* LaScSe2 (11-20) in R-3m, 4.0 Å thick film: HSE12s work function 2.67 eV
* HfTi2S6 in P-31m, -1.5% biaxial (0001) strain at constant perpendicular cell length: PET-MAD-S 1.6+D3(BJ) (machine-learned potential) lowest optical phonon at the zone centre (negative if imaginary) 80.03 cm⁻¹
* FePt2Zn in I4/mmm: DFT (r2SCAN) density 15.05 g/cm³, energy above competing phases 0 meV/atom, cohesive energy 4.86 eV/atom, states at Fermi level 0.21 per eV per atom
* orthorhombic YCoO3: r²SCAN+U electronic permittivity 6.44, ionic permittivity 9.22, refractive index 2.54, birefringence 0.060, reflectance below the gap 0.189, electronic polarisability 7.89 Å³ per formula unit
* Cmce P(010) on Pnma LaGaO3(100): r²SCAN+rVV10 work of separation 0.460 J/m², shortest distance across 2.67 Å, interface dipole -0.135 eV
* Sr2AuSb in Fm-3m: DD-r²SCANH with spin-orbit coupling excess of the least direct gap over the band gap by DD-r2SCANH 0.00 eV
* YMo4N5 in Pca21: DFT (r2SCAN) density 7.43 g/cm³, energy above competing phases 20 meV/atom, cohesive energy 5.89 eV/atom, states at Fermi level 0.22 per eV per atom
* Ca4SnS5 in I4, p-type conduction: r²SCAN + spin-orbit coupling highest power factor over relaxation time (300 K) 39 ×10¹⁰ W/(m K² s), highest power factor over relaxation time (600 K) 57 ×10¹⁰ W/(m K² s), highest power factor over relaxation time (900 K) 65 ×10¹⁰ W/(m K² s)
* YCo2NiB in P4/mmm: DFT (r2SCAN) states at the Fermi level per eV per atom of its element (Y 4d) 0.067, states at the Fermi level per eV per atom of its element (Co 3d) 0.21, states at the Fermi level per eV per atom of its element (Ni 3d) 0.11, states at the Fermi level per eV per atom of its element (B 2p) 0.058
* Al3P2As in C222: DFT (r2SCAN) volume 21.3 Å³ per atom
* In2Te3 in C2/m: r²SCAN+rVV10 hydrostatic bulk modulus 17.5 GPa
* enstatite (MgSiO3): DFT (r2SCAN) shear modulus 79.0 GPa, Young's modulus 191 GPa, Poisson ratio 0.21, density 3.21 g/cm³, hydrostatic bulk modulus 108 GPa, universal anisotropy index 0.10 [measured: shear modulus = 79.3 GPa (orthopyroxene, 298 K), Poisson's ratio = 0.215 (295 K, Voigt-Reuss-Hill average of measured elastic constants), density = 3.25 g/cm³ (enstatite), bulk modulus = 102.8 GPa (single crystal, X-ray P-V-T data with earlier compression data); MgSiO3 (phase not stated): Young's modulus = 90 GPa (ceramic)]
* Sr2CaPt3Si6 in C2/m: hybrid DFT (HSE06) lowest optical phonon at the zone centre (negative if imaginary) 53.98 cm⁻¹
* Sc4CuAl3 in P4/mmm: DFT (r2SCAN) states at the Fermi level per eV per atom of its element (Sc 3d) 0.84, states at the Fermi level per eV per atom of its element (Cu 3d) 0.19, states at the Fermi level per eV per atom of its element (Al 3p) 0.21
* Ti6CO3N2 in C2/m: DFT (r2SCAN) field gradient Vzz (C) 0.27 ×10²¹ V/m², field gradient's asymmetry (C) 0.17, field gradient Vzz (N) 0.52 ×10²¹ V/m², field gradient's asymmetry (N) 0.09, quadrupole coupling size (N) 0.259 MHz, highest NQR line (N) 0.200 MHz
* BaSrZnAs2 in Cmc21, p-type conduction: HSE06 + spin-orbit coupling Seebeck coefficient at 900 K (doping 1e+18 per cm³) 605 μV/K, Seebeck coefficient at 900 K (doping 1e+19 per cm³) 418 μV/K, Seebeck coefficient at 900 K (doping 1e+20 per cm³) 234 μV/K, Seebeck coefficient at 900 K (doping 1e+21 per cm³) 92 μV/K
* ScAlCr2S6 in R3: DFT (r2SCAN) Curie temperature 69 K, mean field temperature 107 K, Curie Weiss temperature 107 K, magnon bandwidth 41 meV, spin wave stiffness 46 meV Å², exchange stiffness 0.61 pJ/m
* InAlP2 in I-42d, P vacancy: r²SCAN with HSE06 band edges (remark: further charges may be stable) transition level above valence band (+3/+1) 0.20 eV, transition level below conduction band (+3/+1) 2.16 eV, transition level above valence band (+1/-1) 1.54 eV, transition level below conduction band (+1/-1) 0.81 eV
* AgBC4N4 in P-43m: DFT (PBEsol) energy of formation 0.35 eV per atom
* Ba3Pd4In2 in C2/m: DFT (r2SCAN) field gradient Vzz (In) 14.7 ×10²¹ V/m², field gradient's asymmetry (In) 0.13, quadrupole coupling size (In) 275 MHz, highest NQR line (In) 45.8 MHz
* ScNi in Cmcm, pH: 7: a Pourbaix diagram (r²SCAN, with tabulated energies of ions and oxides) driving force to decompose in water at pH 7 and 1.23 V 5.51 eV per atom, share of its atoms other than O and H that dissolve or leave as gas at pH 7 and 1.23 V 50 %, volume of the solids with oxygen that it turns into at pH 7 and 1.23 V, over its own 0.9
* HfCoRuSn in F-43m: DFT (r2SCAN) calculated band gap with spin-orbit coupling 0.00 eV
* Nb4Mn4Ni4GaSi3 in P-43m: MACE-MPA-0 (machine-learned potential) shear modulus (Hill average) 41.79 GPa, Young's modulus (Hill average) 115.8 GPa, elastic constant C11 208.9 GPa, elastic constant C12 149.8 GPa, elastic constant C44 52.74 GPa, Poisson's ratio (Hill average) 0.386
* NbRh3 in Pm-3m, neutral rhodium vacancy defect, under rhodium-rich conditions: DFT (r2SCAN) defect formation energy 2.81 eV
* BaFe2O3(OH)2·9H2O in P-1: r²SCAN+U+rVV10 density 2.59 g/cm³, energy above competing phases 41 meV/atom
* LaCuON in P4/nmm: r²SCAN + spin-orbit coupling spin magnetisation 0.20 T
* MgZrTeO6 in P312, +3% biaxial (11-20) strain at constant perpendicular cell length: DFT (r2SCAN) calculated smallest direct gap 2.992 eV
* TiS2 in R3m: r²SCAN+D3(BJ) density 3.237 g/cm³, mean distance to the nearest neighbour 2.433 Å, lattice constant a 3.329 Å, lattice constant c 17.96 Å, mean distance from the S site to its 3 nearest neighbours 2.434 Å [measured: TiS2 (P-3m1): density = 3.21 g/cm³ (polycrystal)]
* PbCl2-type BaCl2: r²SCAN+rVV10 electron mass (along c) 0.67 m_e, electron mass (along a) 0.71 m_e, electron mass (along b) 0.73 m_e
* MnPtZn in Imm2: DFT (r2SCAN) elastic constant (C44) 84.2 GPa, elastic constant (C55) 34.5 GPa, elastic constant (C66) 92.2 GPa
* C20H14F2 in P21/c: r²SCAN+rVV10 mean Bader charge (C) 0.03 e, mean Bader charge (H) 0.05 e, mean Bader charge (F) -0.70 e
* Se incorporated on the As sublattice at the Al0.5Ga0.5As-on-GaAs(001) interface, 1.56×10¹⁴/cm²: DFT (r2SCAN) energy relative to the main interface site (in place of As, in the interior of GaAs) 0.07 eV, energy relative to the main interface site (in place of As, in the seventh atomic layer of GaAs) 0.07 eV, energy relative to the main interface site (in place of As, in the third atomic layer of GaAs) 0.08 eV, energy relative to the main interface site (in place of As, in the first atomic layer of GaAs) 0.04 eV, energy relative to the main interface site (in place of As, in the second atomic layer of Al0.5Ga0.5As) 0.00 eV, energy relative to the main interface site (in place of As, in the interior of Al0.5Ga0.5As) -0.02 eV